Simulation summary

Crystal, Space group, System, Theory, Remark, Result, measured
AmKSe4, P4/nbm, -, r2SCAN+rVV10, -, states at Fermi level with spin-orbit coupling 0.58 per eV per atom, -
hexagonal Si3N4(11-20) on top of zinc-blende ZnTe(110), -, -, r2SCAN+rVV10 with HSE06 band edges, -, valence offset (film less substrate) -2.47 eV; conduction offset (film less substrate) 1.29 eV, -
perovskite potassium trifluoromagnesate, Pm-3m, -, r²SCAN, "of the electrons alone, at long wavelengths", refractive index 1.42; birefringence 0.000, "refractive index 1.404 (powder, at 589 nm, grain immersion)"
Bi2CaO4, C2/m, -, the Bethe-Salpeter equation for an X-ray absorption spectrum (on r2SCAN's bands), at one of O's 2 sites, cross-section at the first peak of the O K edge by the Bethe-Salpeter equation 1.93 Mb, -
Ga2OF4, P21/c, -, r²SCAN, -, formation energy -2.62 eV/atom, -
Zn4Pt2Ca3, C2/m, -, r²SCAN, -, shear modulus 18.3 GPa; Young's modulus 49.1 GPa; Poisson ratio 0.34; density 6.84 g/cm³; hydrostatic bulk modulus 47.9 GPa; universal anisotropy index 2.0, -
Hg3Se2F2, I213, -, HSE06, -, calculated band gap 2.84 eV, -
Co2TmSi2, I4/mmm, -, r²SCAN, -, shear modulus 111 GPa; Young's modulus 272 GPa; Poisson ratio 0.23; density 8.11 g/cm³; hydrostatic bulk modulus 165 GPa; universal anisotropy index 0.14, -
Pt2LaB, P6222, -, r²SCAN, -, interband ε2 (0.5 eV) 32; interband ε2 (0.75 eV) 37; interband ε2 (1 eV) 34; interband ε2 (1.25 eV) 30; interband ε2 (1.5 eV) 23; interband ε2 (2 eV) 14, -
LaCe2PbSn6, Cmmm, -, r²SCAN, -, "electrons per atom (filled shells, La 5d) 2.4; band centre from the Fermi level (filled shells, La 5d) -2.72 eV; electrons per atom (filled shells, La 4f) 0.2; band centre from the Fermi level (filled shells, La 4f) -1.13 eV; electrons per atom (filled shells, Ce 5d) 2.3; band centre from the Fermi level (filled shells, Ce 5d) -2.25 eV", -
Mg6PdZn5, P2/m, -, r²SCAN, -, density 4.72 g/cm³, -
IrBaGeO6, P312, -, LDA, -, density of states within about 0.2 eV of the Fermi level 0.889 states/eV per atom; largest spin moment on one atom 0.001 μB, -
Au2Ba8P(010) surface, C2/m, 9.9 Å slab, PBEsol, -, work function 2.21 eV, -
ZnC2O4, P21/c, -, r²SCAN, -, electron effective mass 3.10 m_e, -
Zr3Rh7Si4, C2/m, "Si 2p core level, reference: silicon, in space group 227", r²SCAN, -, binding energy from the Fermi level 98.86 eV; binding energy shift 0.07 eV; initial state part of the shift 0.29 eV; screening part of the shift -0.22 eV, -
Al2PdLa2, C2/m, -, r²SCAN, -, unscreened plasma energy of free electrons 2.61 eV; least unscreened plasma energy over polarisations 2.18 eV; lowest plasmon 12.23 eV; plasmonic quality −ε1/ε2 at 633 nm 0.13; sunlight absorbed by an opaque piece 39 %; daylight through a 10 nm film 23 %, -
yttrium orthoscandate (YScO3), Ibca, "yttrium vacancy hopping, ion charge: 3, path: the easiest", HSE06 on a learned potential's paths, -, migration barrier by its own sites alone 1.80 eV, -
Y8CS3, R-3m, -, r2SCAN+rVV10, -, resistivity times mean free path along worst axis 138 ×10⁻¹⁶ Ω m², -
Zn3AgKO4, Cm, -, DD-RSH-CAM, -, calculated smallest direct gap 2.996 eV, -
C12H10Dy2O16(1-10) surface, P-1, "HO-terminated, with H and H beneath", r2SCAN+rVV10, -, surface energy 0.36 J/m2, -
"In0.625Ga0.375As/In0.3125Al0.375Ga0.3125As heterojunction, coherently strained to (001)-oriented InP", -, -, HSE06 + SOC, -, electron barrier from the first layer into the second 0.476 eV; hole barrier from the first layer into the second 0.172 eV; calculated first layer's gap 0.536 eV; calculated second layer's gap 1.18 eV, -
C4H5ON2Br, P-1, -, r2SCAN+rVV10 shifted to the HSE06 gap, -, refractive index at long wavelengths 1.74; electronic permittivity 3.01; refractive index at 589 nm 1.77; birefringence at long wavelengths 0.335; birefringence at 589 nm 0.365; Abbe number 34, -
ZnCu4Pd7, P-3m1, -, r²SCAN, -, colour CIELAB (L*) 82; colour CIELAB (a*) 0.00; colour CIELAB (b*) 6; colour CIELAB (C*) 6, -
BiTl3Cs2, C2/c, -, r²SCAN, -, "band centre from the Fermi level (filled shells, Bi 6s) -10.18 eV; electrons per atom (filled shells, Bi 6p) 3.5; band centre from the Fermi level (filled shells, Bi 6p) -1.54 eV", -
Cu2RhSr2, Immm, -, r²SCAN, -, formation energy -0.14 eV/atom, -
ZnAg2, I4/mmm, "(100) in-plane biaxial strain of +2.4%, no out-of-plane cell relaxation", HSE12s, -, calculated band gap 0.00 eV, -
Zn4Ni2Ca, I4/mmm, -, r²SCAN, -, volume 14.5 Å³/atom, -
Pt3Y8Se4S, R-3m, -, r²SCAN, -, plasma frequency 2.45 eV; rms Fermi velocity 3.01 ×10⁵ m/s; resistivity times mean free path 27.0 ×10⁻¹⁶ Ω m²; lowest plasma frequency 2.27 eV; highest plasma frequency 2.78 eV; resistivity times mean free path along best axis 22.5 ×10⁻¹⁶ Ω m², -
CdBi2O2Se2, P42/nmc, -, r²SCAN, -, electron mass (in the ab plane) 0.20 m_e; electron mass (along c) 1.9 m_e, -
Rh15VY16, Fm-3m, vanadium dissolved at low concentration, r²SCAN, -, heat of solution of the dopant 0.73 eV; heat of solution of the dopant at saturation 0.77 eV; change of volume by one atom of the dopant 5.2 Å³; binding energy of the dopant with a vacancy -0.38 eV, -
BiScBa, I4/mmm, -, r2SCAN+rVV10, -, site moments (Ba) 0.07 μB; site moments (Sc) 0.52 μB; site moments (Bi) -0.03 μB, -
SnAu3Sr4, Pmm2, -, HSE06, -, density of states within about 0.2 eV of the Fermi level 0.499 states/eV per atom, -